CdZn₃STe₃ in Amm2 / rSCAN / hole conductivity effective mass (directional harmonic mean) 0.253 m_0
PbMgSSe in R-3m / r2SCAN / hole conductivity effective mass (directional harmonic mean) 0.287 m_0
SrYAgSeTe₂ in Cmcm / HLE16 / hole conductivity effective mass (directional harmonic mean) 0.523 m_0
Ag₅Se₂Cl in C2/m, biaxial ε_∥ = +1.6%, (001) plane / PBEsol (remark: doubtful: it relaxed to a cell whose proportions differ from the given one's by over 8%) / hole conductivity effective mass (directional harmonic mean) 0.578 m_0 / energy relative to the unstrained structure 2.742 meV/atom / direction-averaged in-plane stress σ_ip (positive for tension) 1.391 GPa
Mg₂Cd₃S₄Se in Imm2 / MS1 (remark: doubtful) / hole conductivity effective mass (directional harmonic mean) 0.555 m_0
gamma-N / LDA (remark: doubtful) / hole conductivity effective mass (directional harmonic mean) 4.357 m_0
Cu₃VS₃Se in R3m / PBEsol / hole conductivity effective mass (directional harmonic mean) 0.630 m_0 / arithmetic mean of the Voigt and Reuss shear moduli 27.49 GPa / E_Hill 69.14 GPa / C11 81.15 GPa / C12 27.05 GPa
Lu₈O₈H₇F in R3m, pressurized to 5 GPa / PBEsol / hole conductivity effective mass (directional harmonic mean) 1.126 m_0
Sc₂O₂S in C2/c / r2SCAN / hole conductivity effective mass (directional harmonic mean) 0.871 m_0 / arithmetic mean of the Voigt and Reuss shear moduli 50.87 GPa / E_Hill 136.4 GPa / Poisson's ratio ν_H in the Hill approximation 0.341 / longitudinal sound velocity v_l (polycrystalline) 7.573 km s⁻¹
MgCd₂HgS₄ in I-42m, uniaxial [100] strain of +0.8% / vdW-DF3-opt2 / hole conductivity effective mass (directional harmonic mean) 0.363 m_0 / energy relative to the unstrained structure 0.125 meV/atom / uniaxial stress (tension positive) 0.207 GPa
Ag₂SbAlS₄ in I-4 / BEEF-vdW / hole conductivity effective mass (directional harmonic mean) 0.792 m_0
CsMg₂Cd₂Bi₃ in P4mm / AK13 / hole conductivity effective mass (directional harmonic mean) 0.411 m_0
alpha-Na₂UO₄, shear strain of +3% between the [010] and [100] directions / r2SCAN / hole conductivity effective mass (directional harmonic mean) 3.331 m_0 / energy relative to the unstrained structure 1.164 meV/atom / τ 0.899 GPa
SrSnTeO₆ in P312 / rev-vdW-DF2 / hole conductivity effective mass (directional harmonic mean) 4.166 m_0
GaN in P4₂/mnm / PBEsol / hole conductivity effective mass (directional harmonic mean) 0.877 m_0 / arithmetic mean of the Voigt and Reuss shear moduli 88.42 GPa / E_Hill 227.2 GPa / C11 261.8 GPa / C12 120.5 GPa; vs measured: GaN (P63mc): hole mass = 0.6 m_e (300 K), shear modulus = 123 GPa (isotropic average of measured elastic constants), Young's modulus = 294 GPa
C4Br6 in R-3m, at 4.5 GPa / r2SCAN+D3(BJ) / hole conductivity effective mass (directional harmonic mean) 0.912 m_0
In₂BiSbS₆ in Pmn2₁ / AM05 (remark: doubtful) / hole conductivity effective mass (directional harmonic mean) 1.256 m_0
C₅H₄N₂O₃Te₂ in P-1 / r2SCAN+D3(BJ)-ATM (remark: doubtful) / hole conductivity effective mass (directional harmonic mean) 2.393 m_0
Li₇O₂I₃ in I4/mmm / r2SCAN / hole conductivity effective mass (directional harmonic mean) 1.952 m_0
YNbIr₂Sb₂ in Pmn2₁ / r2SCAN / hole conductivity effective mass (directional harmonic mean) 0.524 m_0
SrAg₂S₂ in I4₁/amd, uniaxial [100] strain of +1.5% / PBEsol / hole conductivity effective mass (directional harmonic mean) 0.418 m_0 / energy relative to the unstrained structure 0.855 meV/atom / uniaxial stress (tension positive) 0.845 GPa
MgZrIrIn in F-43m / LDA / hole conductivity effective mass (directional harmonic mean) 0.555 m_0 / arithmetic mean of the Voigt and Reuss shear moduli 54.63 GPa / E_Hill 146.3 GPa / C11 179.0 GPa / C12 137.8 GPa
Cs₃VO₄ in Imm2 / SG4 (remark: doubtful) / hole conductivity effective mass (directional harmonic mean) 4.069 m_0
SnGaF₅ in C2/c / PBEsol (remark: doubtful) / hole conductivity effective mass (directional harmonic mean) 3.213 m_0
C₆H₁₀O₆ in C2, pressurized to 6 GPa / rVV10 / hole conductivity effective mass (directional harmonic mean) 1.867 m_0
LiNbPtZn in F-43m / LDA (VWN) / hole conductivity effective mass (directional harmonic mean) 0.209 m_0
AgSbS in Pnma / r2SCAN / hole conductivity effective mass (directional harmonic mean) 0.209 m_0
CuGa₂AsS₂ in I-4m2 / r2SCAN / hole conductivity effective mass (directional harmonic mean) 0.251 m_0
Ag₂B₂SSe₃ in C2 / vdW-DF-cx (remark: doubtful) / hole conductivity effective mass (directional harmonic mean) 0.760 m_0
LiScNiSi in F-43m / SCAN / hole conductivity effective mass (directional harmonic mean) 0.385 m_0
Cd₂SiGeN₄ in I-4, 1:1 superlattice / LAK / hole conductivity effective mass (directional harmonic mean) 1.189 m_0
Cd₄STe₃ in P-43m / PBEsol / hole conductivity effective mass (directional harmonic mean) 0.137 m_0